Simulation summary

According to PBEsol, CaSrNI (P-3m1) (-1.5% equibiaxial strain in (0001)) has an average volume per atom of 23.4 A^3/atom.
At the r2SCAN+rVV10 level, In2PbTlBr6 (R3) shows an average volume per atom of 36.4 A^3/atom.
According to r²SCAN, MnLaC (P-1) has an average volume per atom of 18.1 A^3/atom.
According to HSE06, LaCoSb2 (P4/nmm) (remark: doubtful) has an average volume per atom of 25.2 A^3/atom.
At the r²SCAN level, Np2K5F12 (C2/m) shows an average volume per atom of 18.8 A^3/atom.
At the r2SCAN+rVV10 level, Rh2BaSe4 (Pmmn) shows an average volume per atom of 25.1 A^3/atom.
At the r2SCAN+U level, FeAg2F6 (C2/m) shows an average volume per atom of 13.6 A^3/atom.
According to PET-MAD-S 1.6+D3(BJ) (machine-learned potential), CS2 (P42/mnm) (remark: doubtful: it relaxed to a cell whose proportions differ from the given one's by over 8%) has an average volume per atom of 26.5 A^3/atom.
According to r2SCAN+rVV10, CsYInSe3 (P21/m) has an average volume per atom of 33.3 A^3/atom.
According to r2SCAN+U, NiCu2O3 (Pmmn) has an average volume per atom of 9.8 A^3/atom.
At the r²SCAN level, NiCoY (Imma) shows an average volume per atom of 15.3 A^3/atom.
According to r²SCAN, Ti16PtSr15O48 (I4mm) has an average volume per atom of 12.1 A^3/atom.
At the r2SCAN+rVV10 level, Ag5SbPON (P1) shows an average volume per atom of 16.9 A^3/atom.
According to r²SCAN, SnAlF5 (P2/c) has an average volume per atom of 14.2 A^3/atom.
According to r²SCAN, Bi3Ti7 (C2/m) has an average volume per atom of 19.5 A^3/atom.
According to r²SCAN, Zn4Ag2Sr3 (C2/m) has an average volume per atom of 25.7 A^3/atom.
According to r2SCAN+U, Np2CdF11 (Ibam) has an average volume per atom of 16.5 A^3/atom.
At the r²SCAN level, Ga3IrCa3 (C2/m) shows an average volume per atom of 23.3 A^3/atom.
According to r2SCAN+rVV10, CaSrTl2Cl6 (R3) has an average volume per atom of 31.0 A^3/atom.
According to r²SCAN, Nb3Te (Pm-3n) has an average volume per atom of 18.3 A^3/atom.
According to r²SCAN, PbO2 (I-42d) has an average volume per atom of 21.0 A^3/atom. As measured, PbO2 (P42/mnm) has a volume of 13.88 Å³/atom (diffraction).
At the rev-vdW-DF2 level, PdSe2 (Pbca) (+2% [100] uniaxial strain) shows an average volume per atom of 20.6 A^3/atom. Experimentally, unstrained PdSe2 (Pbca) has a volume of 21.20 Å³/atom (diffraction).
According to r²SCAN, BaEu6H2Si3B6O26 (P6mm) has an average volume per atom of 10.9 A^3/atom. Experiment gives BaEu6H2Si3B6O26 (P6mm) a volume of 10.87 Å³/atom (293 K, diffraction).
At the r²SCAN level, Pd2Co3 (P4/mmm) shows an average volume per atom of 12.7 A^3/atom.